compound, space group, case, theory, remark, maximum zone-center phonon frequency (no LO-TO splitting) [cm⁻¹], measured
cubic Li3Ga, Fm-3m, -2.4% biaxial strain in the (110) plane, HSE, without LO-TO splitting, 417, -
YInO3, Pna21, on the lattice of BiInO3, r²SCAN, without LO-TO splitting, 526, "unstrained YInO3 (P63cm): highest zone-centre phonon = 611 cm⁻¹ (powder, 295 K, Raman)"